First-principles data

When RbIF₆ (space group R3̄, #148) is calculated with r2SCAN+D3(BJ)-ATM, the electron band mass is 2.52 m₀.

We ran r2SCAN+rVV10 on the Cu₂MgSnTe₄(101) surface (space group I4̄2m, #121) (terminated by half a plane of Mg, with Te beneath, from the bulk band edges) and found that its surface electron affinity (EA) is 4.8 eV.

We ran r2SCAN meta-GGA on Ti₂GeSi₃ (space group Pmmn, #59) (T = 300 K) (remark: metallic, and in good metals electrons carry most of the heat; the lattice part leaves out scattering by electrons, so may be too high) and found that its Wiedemann–Franz estimate of κe at T = 300 K is 38 W m⁻¹ K⁻¹, its κL along a is 25 W m⁻¹ K⁻¹, its b-axis lattice thermal conductivity is 25 W m⁻¹ K⁻¹ and its lattice thermal conductivity along [001] is 7.4 W m⁻¹ K⁻¹.

We ran r2SCAN meta-GGA on SrCuAu₄Sn₂ (space group R3̄m, #166) and found that its colour parameter L* is 83, its redness (a*) is 4, its colour coordinate b* is 7 and its chroma C* is 8.

When C₃H₅N₉ (space group P1̄, #2) (+2% (001) biaxial strain, out-of-plane dimension fixed) is calculated with HSE06+BSE, the binding energy Eb of the lowest-energy direct exciton is 1.789 eV, the E_opt (first bright exciton) is 3.604 eV and the RI at 589 nm (incl. excitons) is 1.755.

When MnCN₂ (space group R3̄m, #166) is calculated with HSE06 hybrid DFT, the theoretical smallest direct band-gap energy Eg,dir is 3.83 eV.

We ran PET-OMat-S (machine-learned potential) on MoAl2SbO8 (space group Cmmm) (remark: not the ground state) and found that its shear modulus (VRH average) is 117.5 GPa, its VRH Young's modulus is 295.4 GPa, its Poisson's ratio from the Hill-averaged bulk and shear moduli is 0.257, its longitudinal wave speed cL in a polycrystal is 8.240 km s⁻¹, its transverse elastic wave velocity in the polycrystal is 4.710 km s⁻¹ and its Debye characteristic temperature from elastic data is 712.8 K.

We ran r2SCANh on CaAl₂S₄ (space group Fddd, #70) and found that its theoretical smallest direct band-gap energy Eg,dir is 4.68 eV, its mass per unit volume is 2.41 g/cm3 and its ΔE vs. competing phases is -49 meV/atom. In the lab, CaAl2S4 (Fddd) shows a band gap of 4.83 eV (single crystal, 13 K, optical absorption).

When GdNi₄Al (space group Cmmm, #65) is calculated with r2SCAN meta-GGA, the site magnetic moment (max.) is 7.04 Bohr magnetons, the saturation magnetization is 0.99 T, the absolute spin polarisation at the Fermi level is 22 % and the lowest energy among non-FM spin configurations, referenced to FM is 6 meV per magnetic atom.

When Sr₂Au₆In (space group P3̄m1, #164) is calculated with r2SCAN meta-GGA, the Fermi-level DOS including spin-orbit effects is 0.34 per eV per atom.

We ran r2SCAN with HSE06 band edges on cobalt incorporated on the magnesium sublattice in LaMg₂NbN₄ (space group Pmn2₁, #31) and found that its ε(+2/+1) − Ev is 0.67 eV, its Ec − ε(+2/+1) is 2.83 eV, its ε(+1/0) − Ev is 1.27 eV, its Ec − ε(+1/0) is 2.23 eV, its ε(0/-1) − Ev is 2.63 eV and its Ec − ε(0/-1) is 0.87 eV.

When Co₂PdPtGe₂ (space group P4mm, #99) is calculated with r2SCAN meta-GGA, the unsigned on-site spin magnetic moment (Co, w/ SOC) is 1.20 Bohr magnetons.

When CaAg₂PuCl₈ (space group P2/m, #10) is calculated with HSE06 hybrid DFT, the theoretical smallest direct band-gap energy Eg,dir is 1.16 eV.

When Ba₂FeScO₅ (space group P2₁/m, #11) (T = 300 K) is calculated with r2SCAN+U, the κ_lat is 2.9 W m⁻¹ K⁻¹, the κ_lat without phonon-isotope scattering is 2.9 W m⁻¹ K⁻¹, the phonon thermal conductivity κph in grains of size 100 nm is 2.3 W m⁻¹ K⁻¹, the thermal diffusivity due to phonons is 1.3 mm²/s, the isochoric heat capacity Cv is 2.23 MJ/(m³ K) and the anharmonic linewidth/frequency (heat-capacity-weighted, %) is 3.4.

When Sn₆AsTe₃S₂ (space group C2/m, #12) is calculated with r2SCAN+rVV10, the density of states at the Fermi energy is 0.30 per eV per atom.

We ran r2SCAN with HSE06's shift on 37B₂O₃–41.1SiO₂–21.9BaO glass (mol%) (remark: a learned potential made the glass) and found that its theoretical Tauc gap is 6.88 eV and its index of refraction at 633 nm is 1.545.

We ran r2SCAN meta-GGA on LiBaB₃S₆ (space group Cc, #9) and found that its ΔE_hull is 0.0 meV/atom, its crystal binding energy relative to isolated atoms is 4.70 eV/atom and its mass per unit volume is 2.47 g/cm3.

When ZrAu₆Al (space group C2/m, #12) is calculated with r2SCAN meta-GGA, the C_abs/V of a small sphere in water (400–700 nm) is 14 μm²/μm³ and the C_abs/V of a small sphere in water (700–1350 nm) is 3.4 μm²/μm³.

We ran r2SCAN meta-GGA on ZrNbW₁₄ (space group Cmmm, #65) and found that its Drude plasma frequency is 6.24 eV, its RMS Fermi velocity is 8.14 ×10⁵ m/s, its electrical resistivity times electron MFP is 11.3 ×10⁻¹⁶ Ω m², its minimum plasma frequency is 6.12 eV, its largest principal plasma frequency is 6.34 eV and its resistivity–mean free path product along the best axis is 10.8 ×10⁻¹⁶ Ω m².

When Li2HgSiSe4 (space group I-42m) is calculated with PET-OMAD-S+D3(BJ) (machine-learned potential), the heat of formation is -0.7 eV/atom.

We ran r2SCAN+rVV10 with HSE06 band edges on interstitial Se in Cd4TeSe3 (space group Pmm2) (remark: further charges may be stable) and found that its ε(+2/0) − Ev is 0.31 eV and its Ec − ε(+2/0) is 0.98 eV.

We ran GGA-PBEsol on La₃Zn₂Ga (space group P4/mmm, #123) and found that its wavenumber of the lowest-lying optical phonon at the Brillouin zone centre (negative if imaginary) is 62.80 1/cm.

When Ba2MnTeO6 (space group Fm-3m) (-0.75% biaxial strain in the (001) plane) is calculated with r2SCAN meta-GGA (remark: not the ground state), the average volume per atom is 14 Å^3/atom. In the lab, unstrained Ba2MnTeO6 (Fm-3m) shows a volume of 13.91 Å³/atom (diffraction).

We ran r2SCAN0 on ICl (space group P2₁/c, #14) and found that its heat of formation is -0.2 eV/atom. In experiments on it, the formation enthalpy is -8.4 kcal/mol (298 K).